compound	symmetry	case	functional	result	measured
beta-SiC	-	+5.4% shear, axes [001] and [110]	GGA-PBEsol	lowest optical phonon at the zone centre (negative if imaginary) 755.2 cm⁻¹	-
wurtzite BP	-	pressure: 3 GPa	PET-OMat-S+D3(BJ) (machine-learned potential)	lowest optical phonon at the zone centre (negative if imaginary) 208.4 cm⁻¹; mean lattice thermal conductivity at 300 K 470.9 W/(m K); lattice thermal conductivity across the c axis at 300 K 498.8 W/(m K); lattice thermal conductivity along the c axis at 300 K 415.2 W/(m K); mean lattice thermal conductivity at 300 K with a single isotope of each element 522.0 W/(m K)	BP (F-43m) at ambient pressure: thermal conductivity 350 W/(m K) (300 K), thermal conductivity 490 W/(m K); BP (zincblende, F-43m) at ambient pressure: thermal conductivity 4.6 W/(cm K)
KAuTe	P6_3/mmc, hexagonal	-	PET-OMAD-S (machine-learned potential)	lowest optical phonon at the zone centre (negative if imaginary) 28.83 cm⁻¹	-
Pb2HgH6	I4/mmm, tetragonal	-	PET-OMAD-S (machine-learned potential)	lowest optical phonon at the zone centre (negative if imaginary) -515.9 cm⁻¹	-
rhombohedral GeTe	-	(11-20)-plane biaxial strain: +3%, cell clamped out of plane	CHGNet 0.3.0 (machine-learned potential)	lowest optical phonon at the zone centre (negative if imaginary) 72.71 cm⁻¹	-
rhombohedral YOF	-	-	GGA-PBEsol	lowest optical phonon at the zone centre (negative if imaginary) 135.5 cm⁻¹; mean lattice thermal conductivity at 300 K 6.715 W/(m K); lattice thermal conductivity across the c axis at 300 K 7.569 W/(m K); lattice thermal conductivity along the c axis at 300 K 5.007 W/(m K); mean lattice thermal conductivity at 300 K with a single isotope of each element 6.716 W/(m K)	-
ZrMoN2	P-6m2	+0.5% biaxial strain in the (0001) plane	r2SCAN meta-GGA	lowest optical phonon at the zone centre (negative if imaginary) 110.5 cm⁻¹	-
Hf2TiNbN4	I-4m2, tetragonal	-	PET-MAD-S 1.6 (machine-learned potential)	lowest optical phonon at the zone centre (negative if imaginary) -38.50 cm⁻¹	-
InGaN2	P3m1, trigonal	(10-10)-plane biaxial strain: +2%, cell clamped out of plane	GFN1-xTB (tight binding)	lowest optical phonon at the zone centre (negative if imaginary) 80.93 cm⁻¹	-
NaBiTe2	R-3m	-	GGA-PBEsol	lowest optical phonon at the zone centre (negative if imaginary) 72.17 cm⁻¹; mean lattice thermal conductivity at 300 K 1.274 W/(m K); lattice thermal conductivity across the c axis at 300 K 1.464 W/(m K); lattice thermal conductivity along the c axis at 300 K 0.894 W/(m K); mean lattice thermal conductivity at 300 K with a single isotope of each element 1.282 W/(m K)	NaBiTe2 (alloy, Fm-3m): thermal conductivity 0.64 W/(m K) (300 K)
GeSn3Si2N8	C2	-	SevenNet-l3i5 (machine-learned potential)	lowest optical phonon at the zone centre (negative if imaginary) 91.22 cm⁻¹	-
Sc2InAl2N5	R-3m	-	GGA-PBE	lowest optical phonon at the zone centre (negative if imaginary) 107.3 cm⁻¹	-